monoclinic Sr<sub>2</sub>SnH<sub>8</sub> [No. 12] by mBJ -> computed band-gap energy 3.79 eV
(010) triclinic Mg<sub>2</sub>Ta<sub>2</sub>O<sub>7</sub> surface [No. 2], 10.3 Å film by PBEsol -> computed band-gap energy 4.08 eV
trigonal CsInW<sub>2</sub>O<sub>8</sub> [No. 164] by PBE0 -> computed band-gap energy 7.09 eV
monoclinic LaOSe [No. 14] by HSE06 -> computed band-gap energy 1.48 eV
Cd2HgZn3S6 [P3m1] by LDA -> computed band-gap energy 0.61 eV
hexagonal NiAl<sub>3</sub> (nickel trialuminide) [No. 194], on the lattice of IrAl3 by HSE03 -> computed band-gap energy 0.00 eV [lab value: unstrained NiAl3 (Pnma): band gap 0 eV (metallic, no gap)]
hexagonal Cr<sub>8</sub>GaGe<sub>3</sub>C<sub>4</sub> [No. 187] by r2SCAN -> computed band-gap energy 0.00 eV
cubic Y<sub>3</sub>InO<sub>6</sub> [No. 206] by HSE06 -> computed band-gap energy 3.99 eV [lab value: Y1.5In0.5O3 (alloy, Ia-3): band gap 4.7 eV (film, UV-vis transmission)]
rhombohedral InAl<sub>5</sub>P<sub>6</sub> [No. 146] by revM11 -> computed band-gap energy 7.01 eV
Ba4SnGeO8 [Pm] by HSE06 -> computed band-gap energy 4.40 eV
monoclinic MgBe<sub>2</sub>S<sub>3</sub> [No. 9] by GW (G0W0 from r2SCAN) -> computed band-gap energy 5.88 eV
trigonal TlCaTmBr<sub>6</sub> [No. 163] by HSE06 (remark: 4f levels left out) -> computed band-gap energy 4.68 eV